First-principles data

- SiS2 in P42/nmc, #137: HSE06+D3(BJ) V/N 19.9 Å^3/atom; vs experimental value: SiS2 (I-42d): volume = 21.34 Å³/atom (diffraction)
- CaB2F8 in P-3m1, +0.8% biaxial strain in the (0001) plane: HSE06+BSE binding energy of the first direct exciton 1.914 eV, lowest optically allowed excitonic transition energy 8.666 eV, index of refraction at 589 nm (excitons included) 1.412; vs experimental value: unstrained CaB2F8 (Pbca): refractive index = 1.36 (single crystal, at 589 nm, middle principal value)
- In3Se2 in Fdd2, #43, neutral interstitial selenium, 30-atom supercell, In-rich conditions: N12 (remark: doubtful: it includes the strain energy of another functional's geometry) defect formation enthalpy ΔH_f 0.96 eV
- Y5Co2Al2 in Pbam: r²SCAN magnetic moment per atom 0.00 μ_B/atom
- Al4SiO8 in C2/m, #12, at T = 600 K: r²SCAN median speed of the phonons responsible for heat conduction along the easiest heat-flow direction 4.1 km/s, median phonon scattering time for heat-carrying modes in the direction of best heat conduction 2.1 ps
- wurtz-stannite Cu2CdSiSe4: r2SCAN shifted to the HSE06 gap calculated absorption edge offset above E_g 0.13 eV, absorption threshold for vertical transitions at α = 10 μm⁻¹ 3.03 eV, direct absorption coefficient at 589 nm 3.9 per μm, η_max of an ideal 0.5 μm thick solar cell (direct transitions only) 26.9 %
- Ba6Ag2In in Immm, #71: r²SCAN closest Ag–Ag contact distance 2.85 angstrom, shortest Ba–Ag bond length 3.42 angstrom, shortest Ba–In bond length 3.67 angstrom
- Ti7NbN8 in Fm-3m, #225: r²SCAN avg. Bader vol. (Ti) 7.8 Å^3, avg. Bader vol. (Nb) 10.6 Å^3, avg. Bader vol. (N) 11.2 Å^3
- Ag8In2Al in C2/m, #12: r²SCAN unscreened Drude plasma energy 6.48 eV, lowest principal unscreened plasma frequency 5.76 eV, −ε_1/ε_2 at 633 nm 0.88, solar energy absorption of an opaque layer 25 %, T_lum (film thickness 10 nm) 31 %, hyperbolic spectral bandwidth Δ(ħω) 0.00 eV
- LiSrRu2O8 in C2/m, #12: r²SCAN 4d-projected local density of states at the Fermi level per eV per strontium atom 0.045, 4d-projected local density of states at the Fermi level per eV per ruthenium atom 0.72, 2p-projected local density of states at the Fermi level per eV per oxygen atom 0.28
- Y5MgIn4 in P4/mmm, #123: r²SCAN ρλ product along the least favorable axis 45.6 ×10⁻¹⁶ Ω m²
- Cmc21 Ca3Ti2O7(100) on I-4 ZnAl2Se4(100): r2SCAN+rVV10 with HSE06 band edges valence band offset (Ca3Ti2O7 relative to ZnAl2Se4) 1.53 eV, conduction band offset (Ca3Ti2O7 relative to ZnAl2Se4) 2.33 eV
- Na2CuHgBr6 in P1, #1: r2SCAN+U+rVV10 E_hull 53 meV per atom, ρ 4.68 g/cc, spin-orbit-corrected formation energy per atom -0.961 eV/atom
- RuI2Br in Amm2, #38: r2SCAN+rVV10 colour parameter L* 63, CIELAB a* -3, CIELAB b* (+ yellow, − blue) 2, CIELAB chroma C* 4
- K2ReF6 in P-3m1, #164: r2SCAN and HSE06 ion-clamped dielectric constant 2.18, ε_ionic 4.29, index of refraction (n) 1.48, linear birefringence 0.022, R (below E_g) 0.037, electronic polarisability 9.04 Å³ per formula unit
- Pd12AgSn3 in P4/mmm, #123, neutral silver-on-tin antisite defect (site 1 of 2), supercell size: 32 atoms: HSE06 near-Fermi-level density of states (DOS, window half-width ≈ 0.4 eV) 0.517 states/eV per atom
- 2D heterostructure WSi2N4/PtS2: r2SCAN+rVV10 E_bind 18.07 meV/Å^2, vertical distance between the layers 3.324 angstrom, interface dipole potential step -0.149 eV
- TiTaW6 in Amm2, #38: EAM (force field) lowest optical phonon frequency at Γ (imaginary shown as negative) 111.8 cm-1
- Sr3CrTa2O9 in P-3m1, #164: r2SCAN+U colour parameter L* 35, CIELAB a* -7, CIELAB b* (+ yellow, − blue) -7, CIELAB chroma C* 10
- C in Fd-3m, #227, uniaxially strained by +2.4% along [111], zero transverse strain: r2SCAN+D4 (remark: without LO-TO splitting) top zone-centre optical mode 1321 cm-1; vs experimental value: unstrained C (diamond, Fd-3m): highest zone-centre phonon = 1332 cm⁻¹ (single crystal, T2g, Raman)
- Y2Au2Te in P-6m2: PBEsol (remark: without LO-TO splitting) top zone-centre optical mode 174 cm-1
- TiV3Mo3 in P-1, #2: r²SCAN D(E_F) 0.99 per eV per atom
- BaLa2Te4 in Cmcm, #63, (001) slab, top layer BaTe, then Te, from the bulk band edges: r2SCAN+rVV10 surface ionization potential (IP) 5.12 eV
- TiPt3Au2 in Cmmm, #65: HSE06 near-Fermi-level density of states (DOS, window half-width ≈ 0.2 eV) 0.347 states/eV per atom